Simulation summary

Task: estimate the MACE-MPA-0 (machine-learned potential) result for Ir2NiAgAl8 (C222).
Answer: lowest zone-center optical phonon frequency (negative if imaginary) 53.27 1/cm

Task: estimate the r2SCAN+rVV10 result for Ca₂BiI (R3̄m) (remark: without LO-TO splitting).
Answer: maximum zone-center phonon frequency (no LO-TO splitting) 202 1/cm

Task: estimate the r2SCAN result for ScRhSi (P6̄2m).
Answer: atomic volume 15.7 Å³ per atom

Task: estimate the r2SCAN+rVV10 result for LiInI (P1̄) (wavelength: 633, thickness: 10).
Answer: smallest eigenvalue of the plasma frequency tensor 0.07 eV, width of the transparency window above the lowest plasmon 0.00 eV, R at 633 nm 55 %, negative of the ratio of the real to the imaginary part of the permittivity at 633 nm 0.39, CIELAB lightness 78 and colour coordinate a* -3

Task: estimate the HSE06 result for NaAcTe2 (R-3m).
Answer: ΔEf -1.62 eV/atom

Q: What does PBEsol give for ScNi₂GaAl₄ (I4/mmm)?
A: The electron-phonon resistivity at 300 K is 10.7 μΩ cm.

Q: What does a study of an altermagnet's splitting in HSE06 (with r2SCAN+U+rVV10's k-mesh correction) give for KMnCl₃ (Imma) (remark: from a coarse k-mesh)?
A: The HSE06-calculated average altermagnetic (AM) splitting of opposite-spin bands is 0.013 eV.

Task: estimate the r2SCAN result for Ca₃Ir₄Si₄ (I4̄3m).
Answer: magnetic moment per atom 0.00 μB/atom

Q: What does r2SCAN give for Ge₂SiC₃ (Cmc2₁)?
A: The m*e along the lightest axis is 0.21 m_e, the maximum directional electron effective mass is 0.86 m_e, the DOS effective mass of electrons mde is 0.90 m_e, the vertical energy gap from the conduction band edge to the next band up is 1.97 eV, the smallest vertical gap to the next band up among states near the conduction band edge is 0.08 eV and the mh* along the lightest direction is 0.75 m_e.

Q: What does an optimally tuned hybrid (PBE-based) give for TlCl (Pm-3m)?
A: The tuned percentage of short-range HF exchange is 35.9 % and the spatial spread of the Wannier orbital on which the hybrid functional is tuned is 1.99 Å².

Task: estimate the PBEsol result for antifluorite Li₂O (+2.4% biaxial strain in the (111) plane).
Answer: atomic volume 8.3 Å³ per atom
In experiments on unstrained Li2O (Fm-3m), the volume is 8.23 Å³/atom (diffraction).

Task: estimate the G0W0 with spin-orbit coupling result for BaPbF₆ (R3̄).
Answer: calculated VBM–CBM gap 6.96 eV

Q: What does PBEsol give for NaCl-type SrS (-1.5% biaxial strain in the (001) plane)?
A: The atomic volume is 25.9 Å³ per atom.
As measured, unstrained SrS (Fm-3m) has a volume of 27.26 Å³/atom (diffraction).

Q: What does r2SCAN give for CuNi₂O₄ (P2/m)?
A: The magnetic moment per atom is 0.00 μB/atom.

Q: What does r2SCAN, averaged at 300 K give for MgAl₂Ge₂O₈ (Cmce)?
A: The ⟨mh*⟩ is 2.30 m_e.

Q: What does r2SCAN+D4 give for C₈N₄S₈ (P1̄)?
A: The mass per unit volume is 1.69 g/cm^3 and the energy above the lowest-energy combination of other phases is 466 meV per atom.

Q: What does HSE06 give for Ag₂SnTe₃ (Cmc2₁)?
A: The mass per unit volume is 5.86 g/cm^3 and the energy above the lowest-energy combination of other phases is 20 meV per atom.

Q: What does r2SCAN give for LuPt2Si2 (P4/nmm)?
A: The ΔEf is -1.08 eV/atom.

Q: What does HSE06 give for AgSiP (R3m)?
A: The calculated smallest direct gap is 1.73 eV and the mass per unit volume is 4.43 g/cm^3.

Task: estimate the r2SCAN result for K₃NbO₂(O₂)₂ (P4̄2m).
Answer: atomic volume 17.1 Å³ per atom

Q: What does PBEsol give for the (110) surface of TiAgAl2 (P4/mmm) (8.1 Å film)?
A: The work function φ is 4.34 eV.

Q: What does r2SCAN+rVV10 give for NaLiAgTaS₄ (I222)?
A: The mass per unit volume is 4.42 g/cm^3, the energy above the lowest-energy combination of other phases is 53 meV per atom and the cohesive energy Ec is 4.36 eV/atom.

Task: estimate the r2SCAN result for Pd₃Sn₇Sb₂ (P3̄m1).
Answer: ΔEf -0.22 eV/atom

Q: What does PET-OMAD-S (machine-learned potential) give for PbFCl-type PbFI?
A: The lowest zone-center optical phonon frequency (negative if imaginary) is 38.14 1/cm.

Task: estimate the PBEsol result for GaBP₂ (P3m1) (+3% biaxial strain in the (0001) plane).
Answer: lattice strain perpendicular to the (0001) planes -0.764 %

Task: estimate the r2SCAN result for YMn₂AsN (Cmcm).
Answer: maximum local moment m_max 2.89 Bohr magnetons, saturation magnetisation μ_0M_s 0.00 T, absolute value of the spin polarization at EF 0.0 % and min(E_non-FM) − EFM -262 meV per magnetic atom

Q: What does a learned potential, quasi-harmonic to first order, on a structure that the potential relaxed and DFT didn't give for TbPdIn (P6̄2m)?
A: The thermal expansion coefficient along the c axis at 300 K from a machine-learned potential is 12.1 ppm/°C.

Task: estimate the PBEsol result for Ba2BiTaO6 (R-3) (remark: doubtful: the cell is unstable against strain in DFT).
Answer: elastic tensor component C11 71.27 GPa, elastic tensor component C12 259.2 GPa, elastic tensor component C13 94.51 GPa, elastic tensor component C33 183.8 GPa and elastic tensor component C44 -148.6 GPa

Q: What does r2SCAN+rVV10 give for Li2Si3O7 (Pbcm)?
A: The magnetic moment per atom is 0.00 μB/atom.

Q: What does r2SCAN give for Na₂MgC₄ (P4₂/nmc)?
A: The mass per unit volume is 1.61 g/cm^3 and the cohesive energy Ec is 4.75 eV/atom.

Q: What does r2SCAN+rVV10, for the best-conducting or the mean polarisation give for BiThN (P4/nmm)?
A: The lowest plasmon energy for the most conductive or the average polarisation is 14.27 eV.

Q: What does PET-OMAD-S (machine-learned potential) give for Rb₃VO₈ (I4̄2m)?
A: The elastic tensor component C44 is 11.50 GPa, the polycrystalline Poisson's ratio ν (Hill average) is 0.306, the aggregate compressional wave velocity VP is 3.738 km/s, the polycrystalline transverse sound velocity is 1.975 km/s and the elastic-constant Debye temperature TD is 262.4 K.